First-principles data

At the r2SCAN+rVV10 level, Br<sub>7</sub>STl (R3m) shows a net magnetic moment μ of 0.00 μB per atom.
At the HSE level, NaO<sub>4</sub>Re (Cmcm) shows a calculated E<sub>gap</sub> of 5.78 eV.
At the optB86b-vdW level, BiBr<sub>2</sub>F (Immm) shows a crystal density of 5.40 g/cm^3 and an energy relative to competing phases of 50 meV/atom.
According to r²SCAN, InS<sub>2</sub>Zr (P-3m1) has a formation energy from the elements of -1.31 eV/atom.
As measured, O2Si (P42/mnm) at ambient pressure has an optical gap of 8.75 eV (single crystal, 290 K, optical absorption threshold). At the B3LYP level, stishovite (O<sub>2</sub>Si) (at p = 2 GPa) shows a calculated minimum direct energy gap of 7.951 eV.
At the GGA-PBEsol level, AlCu<sub>5</sub> (P-62m) shows a minimum eigenvalue of the electron-phonon resistivity tensor ρ<sub>e</sub>-ph at 300 K of 3.00 uOhm cm, a ratio of the largest to the smallest principal resistivity of 1.29, an electron-phonon resistivity at 77 K in the Ziman approximation of 0.50 uOhm cm, a temperature coefficient of the phonon-limited resistivity at 300 K of 0.37 % per K, an electron momentum relaxation time at 300 K (Drude model) of 22.0 fs and a ħω_p (PBEsol) of 7.93 eV.
According to GGA-PBEsol, Au<sub>2</sub>CuIn (P3m1) (using the Au<sub>2</sub>AgIn cell parameters) has an average nearest-neighbor distance of 2.792 angstrom and a ⟨d<sub>NN</sub>⟩ (Cu site, 12-fold coordination) of 2.896 angstrom.
As measured, B2Hf (P6/mmm) has a volume of 9.90 Å³/atom (diffraction). According to GGA-PBE, AlB2-type B<sub>2</sub>Hf (P6/mmm) has a mean atomic volume of 10.0 Å³ per atom.
At the GGA-PBEsol level, B<sub>6</sub>Ni<sub>20</sub>Pd<sub>3</sub> (Fm-3m) shows a net magnetic moment μ of 0.00 μB per atom.
According to r²SCAN, AuPdSbSn (P3m1) has a lowest Γ-point phonon frequency excluding acoustic modes (imaginary reported as negative) of 61.90 1/cm.
As measured, unstrained Ca3Cl3P (Pm-3m) has a volume of 26.22 Å³/atom (diffraction). At the PET-MAD-S 1.6+D3(BJ) (machine-learned potential) level, Ca<sub>3</sub>Cl<sub>3</sub>P perovskite ((001) biaxial strain, ε = +1.5%) shows a mean atomic volume of 26.5 Å³ per atom.
At the r²SCAN level, Ge<sub>2</sub>Si<sub>2</sub>TaW (P4/mmm) shows a B<sub>0</sub> of 193 GPa.
At the r²SCAN level, Ba<sub>8</sub>Hf<sub>7</sub>O<sub>24</sub>Ti (C2/m) shows a low-frequency dielectric constant of 53.1.
According to SCAN, a (11-20)-oriented surface of Al<sub>2</sub>InSb<sub>3</sub> (P3m1) (film thickness 8.9 Å) has a surface ionization potential (IP) of 4.97 eV.
According to r²SCAN, B<sub>4</sub>MoNb (P6/mmm) has a formation energy from the elements of -0.51 eV/atom.
According to r2SCAN, static, by perturbation theory, ClKO<sub>3</sub> phase II has a static Kurtz–Perry effective NLO coefficient d<sub>KP</sub> of 0.66 pm/V and a static SHG d<sub>max</sub> (parallel polarizations) of 1.25 pm/V.
At the r²SCAN level, BaNa<sub>2</sub>Te<sub>4</sub>V (P-42<sub>1</sub>c) shows a mean atomic volume of 32.9 Å³ per atom.
According to r2SCAN+rVV10, BC<sub>8</sub>N (Pc) has an energy of exfoliation of 22.4 meV/Å².
At the an optimally tuned hybrid with spin-orbit coupling level, Rb2PbHgBr6 (Fm-3m) shows a calculated E<sub>gap</sub> of 2.19 eV.
At the CHGNet 0.3.0 (machine-learned potential) level, GaN<sub>2</sub>Sc (R3m) (remark: without LO-TO splitting) shows an ω<sub>max</sub>(Γ) of 554 1/cm.
At the PET-OMAD-S (machine-learned potential) level, half-Heusler PdSbSc (F-43m) (at p = 1.5 GPa) shows a mean atomic volume of 20.5 Å³ per atom.
According to r²SCAN, CLuRh<sub>3</sub> (Pm-3m) has a net magnetic moment μ of 0.00 μB per atom.
At the DFT-LDA level, a sheet of Pt2S2SeTe (P3m1) (1 layer) (remark: doubtful) shows a surface EA of 5.31 eV.
At the PET-MAD-S 1.6+D3(BJ) (machine-learned potential) level, Mg<sub>3</sub>O<sub>4</sub>Zn (Pm-3m) shows a mean atomic volume of 9.3 Å³ per atom.